Computed values

We ran r2SCAN+rVV10 on TiN (100) on top of CoGa$_{3}$ (001) and found that its work of separation is 1.94 J/m², its shortest distance across is 2.01 Å and its contact potential is -1.81 eV.
We ran r2SCAN+rVV10 on Pa$_{2}$IBr$_{8}$ in C2/m and found that its net moment is 0.1 μB per atom.
We ran HSE06 with spin–orbit coupling on electron transport in Hg$_{4}$Te$_{3}$Se in Pmn2$_{1}$ and found that its Seebeck coefficient at 600 K (doping 1e+18 per cm³) is -82 μV/K and its Seebeck coefficient at 600 K (doping 1e+19 per cm³) is -83 μV/K.
We ran r2SCAN on Sr$_{2}$MgMoO$_{6}$ (strontium magnesium molybdate) in Fm$\bar{3}$m and found that its r2SCAN gap without the coupling is 2.42 eV. As measured, Sr2MgMoO6 (I4/m) has a band gap of 2.7 eV (powder, diffuse reflectance).
We ran r2SCAN on Gd$_{2}$UN$_{4}$ in Pbam and found that its mean spins with what they induce (Gd) is 7 μB.
When Ca$_{2}$Ga$_{2}$O$_{5}$ (010) on top of CaNb$_{2}$O$_{6}$ (010) is calculated with r2SCAN+rVV10, the work of separation is 1.86 J/m², the shortest distance across is 1.91 Å and the interface dipole is -0.26 eV.
When the (211) surface of LuNi4As2 in P42/mnm (no spin) is calculated with r2SCAN, the surface energy is 1.5 J/m².
When Li$_{2}$GdAlNb$_{20}$O$_{32}$ in P1 is calculated with r2SCAN, the shear modulus is 57 GPa and the Young's modulus is 145 GPa.
When Y$_{2}$GeO$_{5}$ (110) on top of triclinic HfZrO$_{4}$ (110) [baddeleyite (110)] is calculated with r2SCAN+rVV10, the work of separation is 1.91 J/m², the shortest distance across is 1.77 Å and the interface dipole is 0.847 eV.
We ran HSE06 on CuO in P63mc and found that its theoretical band gap is 0.0 eV.
When BaRh$_{2}$(P$_{2}$O$_{7}$)$_{2}$ in P$\bar{1}$ is calculated with r2SCAN, the electronic permittivity is 3.49, the ionic permittivity is 3.18, the refractive index is 1.87, the birefringence is 0.125, the reflectance below the gap is 0.092 and the electronic polarisability is 30.1 Å³ per formula unit.
We ran r2SCAN on BaZnAlSi$_{2}$ in I$\bar{4}$m2 and found that its electrons per atom (filled shells, Si 3p) is 3.5 and its band centre from the Fermi level (filled shells, Si 3p) is -3.56 eV.
When Ni$_{6}$CuAu in P2/m (periodic 1/1 multilayer) is calculated with TM, the density of states within about 0.4 eV of the Fermi level is 1.198 states/eV per atom, the spin polarisation near the Fermi level is -61.46 % and the largest spin moment on one atom is 0.604 μB.
We ran r2SCAN on the (301) surface plane of Rh$_{5}$Pt$_{4}$ in I4/mmm and found that its work function is 5.3 eV.
When Na$_{2}$AlNiO$_{4}$ in P2/m (4 GPa) is calculated with MGGAC (remark: not the ground state), the largest spin moment on one atom is 0.932 μB.
We ran r2SCAN with spin–orbit coupling on p-type carriers in SrSe$_{2}$O$_{5}$ (strontium diselenite) in P$\bar{1}$ (remark: The holes are so heavy that they may hop rather than move in bands, which the calculation assumes) and found that its Seebeck coefficient at 900 K (doping 1e+18 per cm³) is 778 μV/K, its Seebeck coefficient at 900 K (doping 1e+19 per cm³) is 579 μV/K, its Seebeck coefficient at 900 K (doping 1e+20 per cm³) is 381 μV/K and its Seebeck coefficient at 900 K (doping 1e+21 per cm³) is 183 μV/K.
We ran r2SCAN on V$_{3}$Zn$_{3}$Al in P6$_{3}$/m and found that its largest spin moment within a sphere is 1.57 μB.
When MnB in I41/amd is calculated with r2SCAN, the shear modulus is 199 GPa and the Young's modulus is 472 GPa.
We ran r2SCAN+U on a neutral V vacancy in V6O11 in P-1 (site 2i at 0.19 0.8 0.06, V-rich) and found that its change of net moment is -5 μB.
We ran HSE06 on substitutional Sb on the Te site ($\mathrm{Sb_{Te}}$) in ZnTe (zinc telluride) in P6$_{3}$mc (2b position, fractional coordinates 1/3, 2/3, 0.47) and found that its transition level above valence band (0/-1) is 0.37 eV and its transition level below conduction band (0/-1) is 1.95 eV.
When trigonal strontium digermanide is calculated with rev-vdW-DF2, the energy of formation is -0.6 eV per atom.
We ran r2SCAN+U on Na$_{9}$Tl$_{3}$NiCo$_{7}$W$_{6}$O$_{32}$ in P1 and found that its volume is 14 Å³ per atom.
We ran r2SCAN on a neutral vacancy on the B sublattice ($\mathrm{V_{B}}$) in Rb$_{3}$Y(BO$_{3}$)$_{2}$ in Pnnm (B-rich limit) and found that its defect formation energy is 9.7 eV.
We ran r2SCAN on TaV$_{6}$Al in Amm2 and found that its net spin moment (with spin-orbit coupling) is 0.11 μB per formula unit.
When palmierite-type barium phosphate is calculated with r2SCAN for the defects, against the other code's G0W0 band edges, the p-type doping limit above G0W0's valence-band top is 1.69 eV and the n-type doping limit below G0W0's conduction-band bottom is 2.12 eV.
We ran r2SCAN on MgPt$_{4}$Cu$_{3}$ in Pmma and found that its electrons per atom (filled shells, Pt 5d) is 9.2, its band centre from the Fermi level (filled shells, Pt 5d) is -3.04 eV, its electrons per atom (filled shells, Cu 3d) is 9.7 and its band centre from the Fermi level (filled shells, Cu 3d) is -2.35 eV.
When Ti$_{3}$ICl$_{7}$ in Cm is calculated with r2SCAN+U+rVV10, the field gradient Vzz (I) is 6.73 ×10²¹ V/m², the field gradient's asymmetry (I) is 0.33, the quadrupole coupling size (I) is 112 MHz and the highest NQR line (I) is 32.9 MHz.
When MgZnTe$_{2}$ in Pmn2$_{1}$ is calculated with r2SCAN+rVV10, the hydrostatic bulk modulus is 44.4 GPa.
We ran r2SCAN+rVV10 on CaAg (010) on top of NdHg (111) and found that its work of separation is 1.51 J/m², its shortest distance across is 2.83 Å and its contact potential is -0.93 eV.
When the (001) surface plane of Ba$_{11}$In$_{6}$O$_{3}$ in I4/mcm (outermost layer a half layer of Ba, subsurface Ba$_{4}$O$_{3}$) is calculated with r2SCAN, the work function is 2.3 eV.
We ran r2SCAN+rVV10 on CaSn2P2 in R-3m and found that its field gradient Vzz (P) is -2.52 ×10²¹ V/m² and its field gradient's asymmetry (P) is 0.00.
We ran r2SCAN on VWFe$_{4}$ in P$\bar{3}$m1 and found that its states at Fermi level with spin-orbit coupling is 0.98 per eV per atom and its cohesive energy with spin-orbit coupling is 5.00 eV/atom.